First-principles data

r²SCAN predicts that PrFe2Si2 (I4/mmm, no. 139) has a V/N of 16.8 Å³ per atom. Experimentally, PrFe2Si2 (I4/mmm) has a volume of 16.21 Å³/atom (diffraction).
r²SCAN predicts that Ca3GaO (Pm-3m, no. 221) has a V/N of 21.7 Å³ per atom.
r²SCAN gives BeHg4Te5 (I-4, no. 82) (+2.4% (001) biaxial strain) a V/N of 33.0 Å³ per atom.
LDA predicts that La2Zn2AlGa (Cm) has a V/N of 21.4 Å³ per atom.
r2SCAN+rVV10 predicts that La4Te2SeS (P2/m, no. 10) has a V/N of 30.1 Å³ per atom.
vdW-DF2 gives Sr3NiO (Pm-3m, no. 221) a V/N of 27.4 Å³ per atom.
r²SCAN gives ZrPdSi3 (P2/m, no. 10) a V/N of 16.5 Å³ per atom.
LDA predicts that Co4Fe2AlGa (P4/mmm) (1 + 1 superlattice) has a V/N of 10.8 Å³ per atom.